Task: estimate the r2SCAN meta-GGA result for Hf2W3Al (space group R-3m).
Answer: net magnetization 0.00 μ_B/atom

Task: estimate the r2SCAN meta-GGA result for the (10-10) face of Y8CoIn3 (space group P63mc) (top layer 2 Y, then Y).
Answer: outward relaxation of surface Y atoms relative to the slab center -0.25 Å

Task: estimate the r2SCAN meta-GGA result for half-Heusler TbNiSb.
Answer: mean force-constant self-term for Tb 152 N/m, mean force-constant self-term for Ni 86 N/m and mean force-constant self-term for Sb 143 N/m

Task: estimate the HSE06 hybrid DFT result for Si-site Li in Si3N4 glass (mean over sites) (remark: this method missed its lab check in oxides; a learned potential made the glass; only 1 of 6 sites gave a value).
Answer: vertical level position in the gap measured from EV, charge change -2 to -1 0.53 eV and vertical transition level (-2 → -1), depth below the conduction band minimum 3.38 eV

Task: estimate the r2SCAN meta-GGA result for Ba3SrSi2 (space group Pmc21).
Answer: mean energy of the longitudinal polar phonons 22 meV

When Cs3Nb2Se11 (P21/c) is measured, the volume is 33.03 Å³/atom (296 K, diffraction).
Q: What does r2SCAN+rVV10 give for Cs3Nb2Se11 (space group P21/c)?
A: The average volume per atom is 32.7 Å^3/atom.

Q: What does r2SCAN+rVV10 give for Rb2YbCdAs2 (space group P-4m2)?
A: The stiffness coefficient c11 is 59.0 GPa, the stiffness coefficient c12 is 15.5 GPa, the stiffness coefficient c13 is 16.5 GPa, the stiffness coefficient c33 is 41.6 GPa, the stiffness coefficient c44 is 9.4 GPa and the stiffness coefficient c66 is 26.3 GPa.

Task: estimate the HSE06 hybrid DFT result for Ta2Ru3 (space group Fmmm).
Answer: calculated energy band gap 0.00 eV

Q: What does HSE06 hybrid DFT give for Ni hopping between interstitial positions in α-quartz GeO2 (space group P3121) (q = +2, unpaired electrons: 2)?
A: The migration barrier along [0 0 1] is 0.15 eV.

Q: What does HSE06 hybrid DFT give for Cr on V's site in AlVO4 (space group P-1) (site 2i at 0.48 0.2 0.38)?
A: The (+1/0) level relative to the valence band maximum is 2.04 eV, the (+1/0) level's depth below the conduction band minimum is 2.67 eV, the (0/-1) level relative to the valence band maximum is 3.13 eV and the (0/-1) level's depth below the conduction band minimum is 1.58 eV.

Task: estimate the r2SCAN meta-GGA result for AlB2-type MgB2 (space group P6/mmm).
Answer: product of resistivity and electron mean free path along the least favourable axis 11.2 ×10⁻¹⁶ Ω m²

Task: estimate the r2SCAN meta-GGA result for 6H-BaRuO3 (at 600 K).
Answer: median mean free path Λ of thermal energy carriers 7.3 nm, median group velocity of heat-carrying phonons 2.6 km s⁻¹ and median lifetime of the phonons responsible for heat conduction 2.5 ps